| compound | space group | case | functional | remark | result | experiment |
|---|---|---|---|---|---|---|
| Cs₄Au₂O | C2/m | - | DFT-r2SCAN | - | convex hull distance ΔE_hull 38 meV/atom; atomization energy per atom 2.45 eV atom⁻¹; density ρ 5.85 g/cc; E_form (SOC) -0.643 eV atom⁻¹ | - |
| Sr2TmBiO6 | R-3 | - | DFT-r2SCAN | - | electron effective mass m* 0.55 m_0 | - |
| MnSiN₂ | P6₃/mmc | at the lattice parameters of MnCN₂ | DFT (LDA) | - | calculated bandgap energy 0.0 eV | unstrained MnSiN2 (Pna21): band gap = 3.5 eV (powder, diffuse reflectance) |
| Cd₂Mn₂SeTe₃ | P3m1 | - | DFT-PBEsol | not the ground state; doubtful: the gap is so narrow that the bands may be inverted | hole conductivity effective mass (directional harmonic mean) 0.165 m_0 | - |
| Pd₂InAl | P4/mmm | - | DFT-r2SCAN | - | interband ε2 at 3 eV 9.0; interband ε2 at 5 eV 6.8 | - |
| Mo₄IrRhNi₂ | P4/mmm | - | DFT-r2SCAN | - | density of electronic states g(E) within roughly 0.2 eV on either side of the Fermi level 0.827 states/eV per atom; G_Hill 119.0 GPa; Young's modulus (Voigt–Reuss–Hill average) 313.0 GPa; C11 359.1 GPa; C12 262.3 GPa; C13 218.5 GPa | - |
| InVI₃ | R3c | - | DFT-HSE06 | - | mean AM spin splitting at the HSE06 level 0.014 eV | - |
| Na₂Pt(OH)₆ | R3̄ | - | r²SCAN+rVV10 | - | net magnetic moment μ 0.0 μB per atom | - |
| K2NaRuCl6 | C2/m | - | r²SCAN+rVV10 | - | convex hull distance ΔE_hull 22 meV/atom; atomization energy per atom 3.44 eV atom⁻¹; density ρ 2.79 g/cc | - |
| Re2STe3 | P-1 | sheet, 2 layers | rVV10 | - | VBM depth below vacuum 4.9 eV | - |
| a-Te-Se-Si-Ge (29 at.% Se, 21 at.% Si and 12 at.% Ge, balance Te) | - | - | r²SCAN+rVV10 | a learned potential made the glass; its conductivities tend to be high | Cahill-Watson-Pohl minimum thermal conductivity at T = 300 K 0.24 W/m-K; Cahill-Pohl minimum thermal conductivity at high temperature 0.25 W/m-K; longitudinal sound velocity 2.21 km/s; transverse sound speed cT 1.19 km/s | - |
| MgLaPtIn₃ | Pmma | - | rMS-RPBEl | doubtful: it includes the strain energy of another functional's geometry | E_f -0.7 eV atom⁻¹ | - |
| Co₂B₂O₅(1 0 1̄) | P1̄ | O-terminated, with CoB beneath, from the bulk band edges | DFT-HSE06 | - | surface EA 2.0 eV | - |
| beta-La2WO6 | P212121 | La on W's site, site 4a at 0.04 0.38 0.13 | DFT-HSE06 | further charges may be stable | transition level ε(3+/+) measured from the VBM 1.41 eV; transition level ε(3+/+) measured down from the CBM 3.34 eV; transition level ε(+/−) measured from the VBM 1.69 eV; transition level ε(+/−) measured down from the CBM 3.06 eV; transition level ε(−/3−) measured from the VBM 1.96 eV; transition level ε(−/3−) measured down from the CBM 2.79 eV | - |
| Ta₃W₂Mo₃ | Pmmm | biaxial ε∥ = +2%, (001) plane | revTPSS | - | calculated bandgap energy 0.0 eV | - |
| SrYbH₂Cl₂ | P4mm | - | DFT-HSE06 | - | calculated direct band gap 2.67 eV; calculated SOC-corrected band gap 2.02 eV; calculated SOC-corrected minimum direct gap 2.04 eV | - |
| Nd₅Pt₂Bi | I4/mcm | - | DFT-r2SCAN | - | mean formation energy of a set of vacancies 0.94 eV | - |
| Cu₂HgSiTeS₃ | Cm | - | DFT-r2SCAN | - | specific isochoric heat capacity cv at T = 298 K 0.313 kJ/(kg K) | - |
| Sc₆Rh₅Ge | Immm | - | DFT-r2SCAN | - | resistivity × MFP, worst axis 20.7 ×10⁻¹⁶ Ω m² | - |
| Fe₂BiSbO₈ | Immm | - | DFT-HSE06 | - | calculated smallest valence-to-conduction band gap at the same k-point 2.259 eV; largest single-site spin moment (m_max) 4.200 Bohr magnetons | - |
| K₂PdS₈O₂₆ | P1̄ | - | DFT-HSE06 | - | calculated direct band gap 3.81 eV; calculated SOC-corrected band gap 3.77 eV | - |
| Nb₃W₂B₆ | Cmmm | - | DFT-r2SCAN | - | W-site Vzz 8.07 ×10²¹ V/m²; EFG asymmetry parameter η at the W site 0.79 | - |
| CaYSn₂ | Pmc2₁ | - | DFT-r2SCAN | - | elastic constant C44 29.7 GPa; elastic constant C55 50.3 GPa; elastic constant C66 30.2 GPa | - |
| Sc₆OsTe₂ | P6̄2m | - | DFT-r2SCAN | - | width of the hyperbolic region 0.00 eV; mean imaginary dielectric constant ε₂ due to interband transitions at wavelengths of 800 to 2500 nm 32 | - |
| Ba₂CaWO₆ | C2/m | - | DFT-PBEsol | - | direction-averaged optical dielectric constant 4.585; n_avg (long-wavelength limit, mean over directions) 2.141 | - |
| Fe₆AlGe | P4/mmm | - | DFT-r2SCAN | - | net magnetic moment μ 1.9 μB per atom | - |
| BaAg₂SnTeSe₃(1̄ 1 1) | P1 | Se-terminated, with Se and AgSn beneath and, on the other side, TeSe-terminated, with BaAg beneath | r²SCAN+rVV10 | - | average surface energy 0.46 J/m^2; average of the principal surface stresses (mean of both faces, tension positive) 1.2 N/m | - |
| Li₂Mn(CO₃)(PO₄) | P2₁/m | - | r²SCAN+U shifted to the HSE06 gap | - | RI (long-wavelength limit) 1.70; optical dielectric constant 2.91; n at 589 nm 1.75; Δn(λ → ∞) 0.168; birefringence value (Δn) at λ = 589 nm 0.205; Abbe coefficient 14 | - |
| HfAgAuZn | F4̄3m | - | DFT-r2SCAN | - | reflectance at 450 nm 41 %; reflectance at 550 nm 42 %; reflectance at 633 nm 53 %; reflectance at 650 nm 56 % | - |
| ScCrS₃ | R3̄ | temperature: 300 K | DFT-r2SCAN | - | grain-interior phonon thermal conductivity parallel to a at 100 nm grain size 5.3 W/m-K; b-axis lattice thermal conductivity of a single 100 nm grain 5.3 W/m-K; c-axis lattice thermal conductivity of a single 100 nm grain 6.5 W/m-K | - |
| a-WO₃ | - | Co substituting for W | DFT-HSE06 | this method missed its lab check; a learned potential made the glass; often inside a band | standard deviation of the site distribution of vertical levels for the -2 to -3 transition, referenced to the valence band top 0.48 eV | - |
| Mg2Mn3AlS8 | C2/m | - | DFT-r2SCAN | - | Al NQCC (absolute value) 3.11 MHz; highest NQR transition frequency for Al 0.922 MHz | - |